DFT results

[r2SCAN+rVV10] KHgBrF2 in P2_1/m: volume per atom = 22.5 Å³ per atom
[LAK] barium scandium tantalum oxide Ba2ScTaO6 in P4/mmm: volume per atom = 14.4 Å³ per atom
[r2SCAN+U] TiF3 in Cmmm: volume per atom = 15.4 Å³ per atom [expt.: TiF3 (R-3c): volume = 14.53 Å³/atom (diffraction)]
[r²SCAN] thallium manganese vanadium sulfide Tl3Mn3VS8 in R-3m: volume per atom = 21.5 Å³ per atom
[r²SCAN] InAlPSb in R3m, +1.2% uniaxial strain along [1-100]: volume per atom = 27.6 Å³ per atom
[r²SCAN] Heusler Rh2CuSn in Fm-3m: volume per atom = 14.6 Å³ per atom [expt.: volume = 14.51 Å³/atom (diffraction)]
[r2SCAN+rVV10] nickel selenide Ni2Se3 in Pmmn: volume per atom = 20.6 Å³ per atom
[MACE-MPA-0 (machine-learned potential)] Cr13CoIr2 intermetallic in P4/mmm: volume per atom = 12.1 Å³ per atom